Simulation summary

1. Y6BiAs2P3 in C2/m: r2SCAN Fermi-level density of states 0.10 per eV per atom
2. BaNb2O6 in Pmma: r2SCAN bulk modulus of elasticity 141 GPa
3. BaGa2O4 in C2: r2SCAN DOS effective mass m_d* of the conduction band 0.41 m_0, effective density of states for electrons at room temperature 6.6e+18 per cm³, E_CB2 − E_CB1 2.25 eV, m_h 11 m_0, m_dh* 12 m_0, effective density of states in the valence band at room temperature 1.1e+21 per cm³
4. Co4P4Se3S in R3: PBEsol hole effective mass m_h* harmonically averaged over directions 0.424 m_0, arithmetic mean of the Voigt and Reuss shear moduli 123.6 GPa, polycrystalline Young's modulus (Hill) 296.3 GPa, highest Γ-point phonon frequency of the simulation cell 420.5 cm-1, enthalpy of mixing ΔH_mix from the P213 end members CoPSe and CoPS 11.52 meV per atom, Poisson's ratio (Hill) 0.199
5. PbZnSe2 in P6_3mc, Bi_Pb, 1 in 8: WC (remark: doubtful: it includes the strain energy of another functional's geometry) substitution energy E_sub 0.7 eV
6. NH4Li(H2PO4)2 in P2_1/c: r2SCAN+rVV10 Pugh's ratio B/G 2.21, longitudinal sound velocity 5.27 km/s, shear-wave speed c_s 2.80 km/s, average sound speed v_avg 3.13 km/s, Θ_D 451 K, lower limit of lattice thermal conductivity 1.4 W m-1 K-1
7. Gd2MoO6 in C2/c: HSE06 calculated minimum direct band gap 3.46 eV, calculated E_gap with SO coupling 3.45 eV [experiment: band gap 3.28 eV (powder, absorption edge from reflection spectrum)]
8. monoclinic ZrO2 in P21/c, Cl on O's site next to a vacancy of O: HSE06 (remark: Cl_O–v_O(+5) may not be converged; shallow levels aren't counted) highest thermodynamically stable charge state 5 e
9. SrCrSi4O10 in P4/ncc: r2SCAN+U Néel temperature 0.77 K, mean-field critical temperature 1.0 K, Curie-Weiss temperature θ_CW -1.4 K, bandwidth of the spin-wave dispersion 0.15 meV, highest magnon speed 0.086 km/s, minimum spin-wave velocity 0.07 km/s
10. Rb3AsS4 in Pnma: r2SCAN magnetic moment 0.0 μB/atom
11. Sc4TeS5 in C2/m: r2SCAN enthalpy of formation -2.0 eV atom⁻¹
12. amorphous SiB0.925C0.575 (mass density 2.239 g cm⁻³): r2SCAN+rVV10 (remark: a learned potential made the glass) elastic modulus (E) 161.281 GPa, mean bond distance 1.945 Å, energy of formation 0.349 eV atom⁻¹, hydrostatic pressure P -6.141 GPa
13. TiTa4Mo in C2/m, -1.5% uniaxial strain along [100]: EAM (force field) strain energy per atom 1.895 meV per atom, uniaxial stress (tension positive) -2.281 GPa
14. A15 Nb3Pb in Pm-3n: r2SCAN spin polarization of the density of states at the Fermi level -16 %
15. MnPtP in P4/nmm: PBEsol+DMFT maximum dynamically screened moment of a d shell in the paramagnetic state 2.657 Bohr magnetons, largest instantaneous d-electron local moment 3.029 Bohr magnetons
16. AgCoPO4 in P-1: HSE06 calculated electronic band gap 3.5 eV
17. C32H28Co3N6O10 in P-1: r2SCAN+rVV10 elastic constant C44 5.1 GPa, elastic constant C55 12.9 GPa, elastic constant C66 7.0 GPa, elastic constant C14 -0.1 GPa, elastic constant C15 -5.7 GPa, elastic constant C16 1.1 GPa
18. Sc3(SeO3)4F in P6_3: r2SCAN+SOC valence-band spin splitting Δ_v 6 meV, linear-in-k valence-band spin-splitting parameter 0.08 eV Å, spin splitting of the conduction band 30 meV
19. Ba3PtS2 in Immm: r2SCAN+rVV10 Pugh's ratio B/G 1.83, longitudinal sound velocity 3.68 km/s, shear-wave speed c_s 2.07 km/s, average sound speed v_avg 2.30 km/s, Θ_D 215 K, lower limit of lattice thermal conductivity 0.43 W m-1 K-1
20. chalcopyrite ZnGeSb2 in I-42d: r2SCAN+rVV10 shear modulus G 32.2 GPa, elastic modulus (E) 80.9 GPa, Poisson's ratio (μ) 0.26, density ρ 5.65 g/cm3, bulk modulus of elasticity 55.4 GPa, universal elastic anisotropy index 0.50
21. Cu8Sb in I4/mmm: r2SCAN elastic constant C11 215 GPa, elastic constant C12 85.6 GPa, elastic constant C13 122 GPa, elastic constant C33 183 GPa, elastic constant C44 62.0 GPa, elastic constant C66 16.0 GPa
22. Mg2Pt3O8 in C2/m, Li_Mg: r2SCAN with HSE06 band edges (remark: further charges may be stable) N_unpaired (q = 0) 1, N_unpaired (q = -1) 0.00
23. Fe(BF4)F in C2/c: r2SCAN+U and HSE06 (remark: has imaginary modes) highest polar longitudinal optical phonon frequency 1152 cm-1
24. CaVSeO6 in P-31c: r2SCAN magnetic moment 0.0 μB/atom
25. Zr6RhS2 in Pnnm: r2SCAN partial DOS of Zr 4d states at E_F per eV and Zr atom 0.86, partial DOS of Rh 4d states at E_F per eV and Rh atom 0.36, partial DOS of S 3p states at E_F per eV and S atom 0.069
26. RuNi5Cu2 in P-6m2: PBEsol+DMFT maximum dynamically screened moment of a d shell in the paramagnetic state 0.366 Bohr magnetons, largest instantaneous d-electron local moment 1.547 Bohr magnetons, ratio of the quasiparticle effective mass to the band mass 2.278
27. NiO in Fm-3m: HSE06 (remark: doubtful) calculated electronic band gap 3.0 eV [experiment: band gap 4.0 eV (NaCl type)]
28. NbNiAs in Pnma: HSE06+SOC undoped Seebeck coefficient at room temperature in the density-of-states scattering model -14 μV K⁻¹, undoped Seebeck coefficient at 600 K in the density-of-states scattering model -12 μV K⁻¹, undoped Seebeck coefficient at 900 K in the density-of-states scattering model -9 μV K⁻¹
29. Ni5Pt6Sb in Immm: r2SCAN Sb-site V_zz 4.33 ×10²¹ V/m², Sb quadrupolar coupling magnitude 56.9 MHz, max. NQR freq. (Sb) 17.0 MHz
30. Pd3Ni3Cd2 in Pmmm: LDA magnetic moment 0.2 μB/atom
31. BaAlF6 in Fm-3m: WC lowest zone-center optical phonon frequency (negative if imaginary) 21.00 cm-1
32. Ca2MgBiSb in Cmc2_1: r2SCAN+SOC (remark: The undoped crystal's own electrons and holes change the coefficient by 10 μV/K or more up to 10¹⁹ per cm³ at 600 K and up to 10¹⁹ at 900 K, and the second set's often at heavier doping and lower temperature too. Those values hang on the gap, and on giving electrons and holes the same relaxation time. r2SCAN usually makes a gap too narrow. HSE06 gives these bands a gap of 0.35 eV) intrinsic c-axis conductivity per unit relaxation time (σ_c/τ) at room temperature 0.010 ×10¹⁸ per Ω m s, intrinsic c-axis conductivity per unit relaxation time (σ_c/τ) at T = 600 K 0.27 ×10¹⁸ per Ω m s, intrinsic c-axis conductivity per unit relaxation time (σ_c/τ) at T = 900 K 0.93 ×10¹⁸ per Ω m s